Calculated properties

r2SCAN gives ScInS2 [P63/mmc] a frequency of the lowest Γ-point optical mode (negative values denote imaginary frequencies) of 30.64 cm^-1.
MACE-MPA-0 (machine-learned potential) predicts that K3Ta2AsO9 [P-3m1] (remark: without LO-TO splitting) has an ω_max(Γ) of 862 cm^-1.
r2SCAN gives MgNiRhGa [#216] an imaginary part of the interband dielectric function at 0.5 eV of 43, an imaginary part of the interband dielectric function at 0.75 eV of 27, an imaginary part of the interband dielectric function at 1 eV of 22, an imaginary part of the interband dielectric function at 1.25 eV of 19, an imaginary part of the interband dielectric function at 1.5 eV of 17 and an imaginary part of the interband dielectric function at 2 eV of 16.
BEEF-vdW gives Ni3Cu7 [#12] (under biaxial strain of +2% in the (010) plane) a mean density of states in a window of roughly ±0.2 eV centred on E_F of 0.584 states/eV per atom.
r2SCAN gives PrB2O4Cl [#2] (temp. 600 K) a frequency at which the normalised accumulated lattice thermal conductivity for 100 nm crystallites reaches 50% of 435 cm^-1 and a frequency at which the normalised accumulated lattice thermal conductivity for 100 nm crystallites reaches 90% of 974 cm^-1.
r2SCAN gives NbAsS [#71] (-3% uniaxial deformation along [001]) a frequency of the lowest Γ-point optical mode (negative values denote imaginary frequencies) of 49.04 cm^-1.
r2SCAN gives the 119Sn Mössbauer parameters of Nb4MoSn2Si [#140] a tin isomer shift referenced to SnO2 or CaSnO3 of 1.53 mm/s, a nuclear quadrupole splitting of Sn of -0.85 mm/s, an EFG V_zz (Sn) of 10.2 ×10²¹ V/m² and a Sn-site field-gradient asymmetry parameter of 0.24.
r2SCAN+rVV10 predicts that a neutral Zr-on-Co antisite in Zr2Co6B [Fm-3m] (36-atom cell) has a mean density of states in a window of roughly ±0.4 eV centred on E_F of 0.455 states/eV per atom, a spin polarisation of the electronic states near the Fermi level of -25.29 %, a net spin magnetic moment per cell of 11.43 μ_B and a largest atomic spin magnetic moment of 1.051 μ_B.
r2SCAN predicts that ZrFe6Ga6 [#71] has a site magnetic moment (max.) of 2.56 μ_B, a saturation magnetization of 0.90 T, a Fermi-level spin polarization magnitude of 42 % and a FM stabilisation energy against the most favourable competing order of 25 meV per magnetic atom.
SCAN predicts that Zr2V2SiGe [#107] (remark: doubtful: it includes the strain energy of another functional's geometry) has a heat of formation of -0.8 eV/atom.
HSE06 predicts that K2PS5 [#2] has a computed direct band gap of 3.07 eV and a computed fundamental gap including spin–orbit effects of 3.07 eV.
r2SCAN+D4 predicts that LiHTe (110) [#26] (film thickness 7.4 Å) has a surface ionization energy of 5.3 eV.
r2SCAN+U gives BiNi2SbO6 [#146] a band gap pressure coefficient of -2.4 meV/GPa, a computed volumetric deformation potential of the energy gap of 0.38 eV, a computed dE_g^dir/d ln V of -0.47 eV, a logarithmic volume derivative of the magnetic moment of 0.10 and a bulk modulus of 155 GPa.
PBEsol gives TiMo3 [#123] a cell volume per atom of 15 Å³ per atom.
r2SCAN+rVV10 with HSE06 band edges predicts that the AlGaAs2 (001) [zincblende (100)]/PtP2 (100) heterointerface has a conduction band offset (AlGaAs2 relative to PtP2) of -0.47 eV.
r2SCAN+SOC gives MnNiRh6 [#123] a nickel orbital moment m_orb for S ∥ c of 0.055 μ_B and a μ_orb of Ni (spins ∥ a) of 0.057 μ_B.
r2SCAN+rVV10 predicts that zirconium triselenide (ZrSe3) [#11] has a layer thickness between outermost atomic planes of 6.21 Å, an interlayer distance in the bulk crystal of 9.41 Å and a nearest atom-pair distance across the interlayer gap of 3.88 Å.
r2SCAN predicts that a neutral Ge vacancy in Y3Ge5 [Fdd2] (site 8a at 0 0 0.44, Ge-rich) has a defect formation energy without geometry optimisation of 0.77 eV.
vdW-DF3-opt2 gives CsNaCd2 [#160] a net spin moment of 0.0 μ_B/atom.
r2SCAN with HSE06 band edges gives S vacancy in BaRh2Ge4S6 [Pbca] (site 8c at 0.0 0.55 0.0) a luminescence band width at 300 K for capture of a hole by the defect with charge -2 of 0.30 eV.
r2SCAN predicts that CaSc3Pt4 [#123] has a shortest Sc–Pt bond length of 2.74 Å and a shortest Ca–Pt bond length of 3.13 Å.
LDA gives LiZrPdIn [#129] (lattice fixed to that of LiZrNiIn) a mean density of states in a window of roughly ±0.2 eV centred on E_F of 0.519 states/eV per atom.
r2SCAN+rVV10 predicts that KEu2Cd2Sb3 [#62] has a DOS(E_F) of 0.11 per eV per atom.
r2SCAN gives Be3(AsO4)2·2H2O [C2/c] a cell volume per atom of 10 Å³ per atom. In the lab, Be3(AsO4)2·2H2O (C2/c) shows a volume of 9.80 Å³/atom (120 K, diffraction).